DFT results

With r2SCAN+rVV10, we obtain for ordered In0.4Ga0.6P [C2] a calculated largest E_g near the Fermi energy of 1.765 eV and a calculated ε(lowest unoccupied) − ε(highest occupied) of 1.765 eV. Experimentally, In0.4Ga0.6P (alloy, F-43m) has an optical gap of 1.85 eV (continuous film 3-3.5 nm thick on GaP(111), ion-implanted and annealed, light absorption edge extrapolation).
Calculations on ordered In0.125Ga0.375Al0.5As [C2] with r2SCAN meta-GGA yield a calculated largest E_g near the Fermi energy of 1.262 eV and a calculated ε(lowest unoccupied) − ε(highest occupied) of 1.262 eV.
Calculations on a tin-on-phosphorus substitution (Sn_P) (site 3 of 3) in GaIn6P7 [R3] (1 in 14) with HSE06 hybrid DFT yield a calculated largest E_g near the Fermi energy of 1.054 eV and a calculated ε(lowest unoccupied) − ε(highest occupied) of 0.000 eV.
Calculations on IrYZn4 [F-43m] with LAK yield a calculated largest E_g near the Fermi energy of 0.951 eV and a calculated ε(lowest unoccupied) − ε(highest occupied) of 0.951 eV.
With DSH, we obtain for Na2MoO4 [Fddd] a calculated largest E_g near the Fermi energy of 8.145 eV and a calculated ε(lowest unoccupied) − ε(highest occupied) of 8.145 eV. Experiment gives Na2MoO4 (Fd-3m) an optical gap of 4.57 eV (absorption edge from [F(R)hv]^2 plot, UV-Vis diffuse reflectance).
Calculations on Re substituting for Ta in TaVO5 [Pnma] (1 in 4) with HSE06 hybrid DFT (remark: doubtful: the moment doesn't fit the electron count, so bands are partly filled on this k-mesh) yield a calculated largest E_g near the Fermi energy of 1.721 eV, a calculated ε(lowest unoccupied) − ε(highest occupied) of 0.000 eV, a net spin magnetization integrated over the cell of 1.333 Bohr magnetons and a largest on-site spin moment of 0.963 Bohr magnetons.
Calculations on β-Al2O5Ti [Cmcm] with HSE06 hybrid DFT yield a calculated largest E_g near the Fermi energy of 4.712 eV and a calculated ε(lowest unoccupied) − ε(highest occupied) of 4.712 eV.
Calculations on a neutral Se vacancy (site 3 of 3) in Pb8Se3Te5 [Pmm2] (32-atom cell) with HSEsol yield a calculated largest E_g near the Fermi energy of 0.484 eV.
With DFT (PBEsol), we obtain for a neutral S vacancy (5-fold site) in Sr2SiS4 [Ama2] (28-atom cell) a calculated largest E_g near the Fermi energy of 2.092 eV and a calculated ε(lowest unoccupied) − ε(highest occupied) of 2.092 eV. In the lab, undoped Sr2SiS4 (monoclinic P21/m) shows a band gap of 4.35 eV (powder, diffuse reflectance).
With r2SCAN+D3(BJ), we obtain for BaHgS4Sn [Ama2] a calculated largest E_g near the Fermi energy of 2.344 eV and a calculated ε(lowest unoccupied) − ε(highest occupied) of 2.344 eV. Experiment gives it a band gap of 2.77 eV (powder).
With HSE06 hybrid DFT, we obtain for a silicon-on-aluminum substitution (Si_Al) in AlRb6Sb3 [P21/m] (1 in 4) a calculated largest E_g near the Fermi energy of 0.514 eV and a largest on-site spin moment of 0.023 Bohr magnetons.
Calculations on Ga2In4Se3Te3 [P3m1] with RS-DDH yield a calculated largest E_g near the Fermi energy of 0.879 eV and a calculated ε(lowest unoccupied) − ε(highest occupied) of 0.879 eV.
Calculations on a nitrogen-on-oxygen substitution (N_O) (site 1 of 3) in huntite-type Al3B4O12Tm (1 in 24) with HSE06 hybrid DFT (remark: doubtful) yield a calculated largest E_g near the Fermi energy of 3.747 eV.
Calculations on ordered Sr2NBr0.5I0.5 [R-3m] with HSEsol yield a calculated largest E_g near the Fermi energy of 2.828 eV and a calculated ε(lowest unoccupied) − ε(highest occupied) of 2.828 eV.
Calculations on Cl substituting for S (site 1 of 8) in HfZr2SnS8 [P3m1] (1 in 24) with HSE06+D3(BJ) yield a calculated largest E_g near the Fermi energy of 1.440 eV and a calculated ε(lowest unoccupied) − ε(highest occupied) of 0.000 eV.
Calculations on a zirconium-on-zinc substitution (Zr_Zn) in ilmenite-type GeO3Zn [R-3] (1 in 8) with MS-PBEl yield a calculated largest E_g near the Fermi energy of 1.876 eV and a calculated ε(lowest unoccupied) − ε(highest occupied) of 1.087 eV.
With HSE06 hybrid DFT, we obtain for GaInN3Sc [P3m1] a calculated largest E_g near the Fermi energy of 1.948 eV and a calculated ε(lowest unoccupied) − ε(highest occupied) of 1.948 eV.
With HSE06 hybrid DFT, we obtain for BaVS2O8 [R-3] a calculated largest E_g near the Fermi energy of 4.694 eV, a calculated ε(lowest unoccupied) − ε(highest occupied) of 4.694 eV and a largest on-site spin moment of 2.484 Bohr magnetons.
With HSE06+D3(BJ), we obtain for WMoS4 [R3m] a calculated largest E_g near the Fermi energy of 1.240 eV and a calculated ε(lowest unoccupied) − ε(highest occupied) of 1.240 eV. As measured, WMoS4 (alloy, P63/mmc) has a band gap of 1.4 eV (photoluminescence at ambient conditions).
Calculations on InSiTe3 [P-31m] with PBEsol+D3(BJ) yield a calculated largest E_g near the Fermi energy of 0.394 eV and a calculated ε(lowest unoccupied) − ε(highest occupied) of 0.394 eV.
With TPSSh, we obtain for a cobalt-on-copper substitution (Co_Cu) in tetragonal spinel Cu2GeO4 (1 in 8) (remark: not the ground state; doubtful) a calculated largest E_g near the Fermi energy of 1.312 eV and a calculated ε(lowest unoccupied) − ε(highest occupied) of 1.312 eV.
Calculations on MnCoO4 [C2/m] with HISS yield a calculated largest E_g near the Fermi energy of 3.100 eV, a calculated ε(lowest unoccupied) − ε(highest occupied) of 3.100 eV and a largest on-site spin moment of 2.830 Bohr magnetons.
With HSE06 hybrid DFT, we obtain for C3Si5 [I-42m] a calculated largest E_g near the Fermi energy of 0.914 eV and a calculated ε(lowest unoccupied) − ε(highest occupied) of 0.914 eV.
With HSE06 hybrid DFT, we obtain for a neutral nickel-on-rhenium antisite (Ni_Re) in NiO8Re2 [P-3m1] (33-atom cell) (remark: doubtful) a calculated largest E_g near the Fermi energy of 1.780 eV, a calculated ε(lowest unoccupied) − ε(highest occupied) of 1.780 eV, a net spin magnetization integrated over the cell of 7 Bohr magnetons and a largest on-site spin moment of 1.780 Bohr magnetons.